{"formula": "H as an interstitial at the interface of TiC(111) on 4H-SiC(000-1)", "case": "3.05×10¹⁴ per cm²", "xc": "HSE06 hybrid DFT", "remark": "a lone dopant may differ; an idealized interface; the same calculation in r2SCAN failed its lab check on Si and Ge", "relative energy of the interstitial in the interior of 4H-SiC (main interface site = 0) [eV]": 1.96, "interfacial interstitial energy relative to the main interface site [eV]": 0.00, "energy change on moving from the main interface site to an interstitial site in the interior of TiC [eV]": -0.19}
{"formula": "CaPt3Zr2", "sg": "P4/mmm", "xc": "vdW-DF2", "remark": "doubtful: it includes the strain energy of another functional's geometry", "E_f [eV/atom]": -1.05}
{"formula": "MnMo4", "sg": "I4/m", "xc": "r2SCAN meta-GGA", "E_f [eV/atom]": 0.07}
{"formula": "Mg2P2Se6", "sg": "C2/m", "xc": "r2SCAN+rVV10", "E_f [eV/atom]": -0.73}
{"formula": "B2CaLaNi6Pt2", "sg": "P6/mmm", "xc": "r2SCAN meta-GGA", "N(E_F) including spin-orbit coupling [per eV per atom]": 0.28, "E_coh (SOC) [eV/atom]": 5.21}
{"formula": "V2AlC(0001) (P6_3/mmc) on top of GeSe(100) (Pnma)", "xc": "r2SCAN+rVV10", "remark": "this method failed a lab check: work of separation", "work of separation [J m-2]": 2.90}
{"formula": "B2NAs", "sg": "Pmn21", "xc": "r2SCAN meta-GGA", "V/N [Å³ per atom]": 9.5}
{"formula": "monoclinic MoO2", "xc": "HSEsol", "theoretical bandgap energy [eV]": 0.12}
{"formula": "TaNbInSi", "sg": "P-3m1", "xc": "MACE-MPA-0 (machine-learned potential)", "V/N [Å³ per atom]": 19.1}
{"formula": "AlGaInSb3", "sg": "Imm2", "case": "(010)-oriented surface, top layer AlGaInSb3, then AlGaInSb3, from the bulk band edges", "xc": "r2SCAN+rVV10", "CBM depth below vacuum [eV]": 4.13}
{"formula": "Br6CdPa", "sg": "C2/m", "xc": "r2SCAN+rVV10", "theoretical bandgap energy [eV]": 1.01}
{"formula": "C16H15F3N2S", "sg": "P-1", "xc": "r2SCAN+rVV10", "E above hull [meV atom⁻¹]": 226, "E_coh [eV/atom]": 4.93, "mass density [g/cc]": 1.52}
{"formula": "BaCl2O6", "sg": "Fdd2", "xc": "r2SCAN meta-GGA", "remark": "signs depend on the cell's orientation", "r33^ion [pm/V]": -1.96, "r42^ion [pm/V]": 1.51, "r51^ion [pm/V]": 1.36, "r23^ion [pm/V]": 0.88, "r13^ion [pm/V]": -0.43}
{"formula": "CoSnSe3", "sg": "P21/m", "xc": "r2SCAN+rVV10", "real part of the dielectric function at 633 nm": 8.5, "Im(ε) at 633 nm": 20}
{"formula": "spinel Fe2MnO4", "xc": "rev-vdW-DF2", "V/N [Å³ per atom]": 10.5, "lab value": "volume = 10.96 Å³/atom (diffraction)"}
{"formula": "F-43m BAs(110) on P42/m PdS(110)", "xc": "r2SCAN+rVV10", "work of separation [J m-2]": 1.35, "shortest interatomic distance across the interface [angstrom]": 1.85, "dipole potential step across the interface [eV]": -0.878}
{"formula": "Li2O4Rb2Rh", "sg": "C2/m", "xc": "r2SCAN meta-GGA", "Li quadrupolar coupling magnitude [MHz]": 0.225, "highest Li NQR frequency [MHz]": 0.115, "electric field gradient (EFG) V_zz at rhodium nuclei [×10²¹ V/m²]": -10.6, "EFG asymmetry parameter η at the Rh site": 0.88}
{"formula": "Cu3FeSe4", "sg": "P-43m", "xc": "r2SCAN meta-GGA", "remark": "metallic, and in good metals electrons carry most of the heat", "Pugh's ratio B/G": 1.92, "longitudinal sound velocity [km s⁻¹]": 3.28, "v_t [km s⁻¹]": 1.82, "average sound velocity [km s⁻¹]": 2.02, "T_Debye [K]": 218, "minimal lattice thermal conductivity (k_min) [W/m-K]": 0.50}
{"formula": "F2Li2O4PV", "sg": "P2_1/c", "xc": "r2SCAN+U", "E_f [eV/atom]": -2.77}
{"formula": "CuSeO3", "sg": "P-1", "xc": "r2SCAN+U", "E above hull [meV atom⁻¹]": 0.0, "mass density [g/cc]": 4.67}
{"formula": "Ba2In3Rh2", "sg": "C2/m", "xc": "r2SCAN meta-GGA", "450 nm reflectance [%]": 50, "550 nm reflectance [%]": 48, "633 nm reflectance [%]": 48, "650 nm reflectance [%]": 50}
{"formula": "Be3S2Se2Zn", "sg": "R3m", "case": "(0001) in-plane biaxial strain of -1.5%", "xc": "r2SCAN meta-GGA", "a-axis lattice constant [angstrom]": 3.582, "lattice constant c [angstrom]": 36.12, "mass density [g/cc]": 3.904, "average nearest-neighbor distance ⟨d_NN⟩ [angstrom]": 2.167, "shortest bond length from Be to its first coordination sphere [angstrom]": 2.096, "longest Be–neighbour distance in the first coordination sphere [angstrom]": 2.217}
{"formula": "Cl6Rb2Zr", "sg": "P-3m1", "xc": "G0W0+BSE", "binding energy of the first direct exciton [eV]": 1.967, "lowest dipole-allowed exciton energy [eV]": 5.134, "refractive index n at 589 nm with electron-hole interaction": 1.742}
{"formula": "Ca2Pd2In", "sg": "C2/c", "case": "(001) surface, ending in In over Ca", "xc": "r2SCAN meta-GGA", "work function [eV]": 3.60}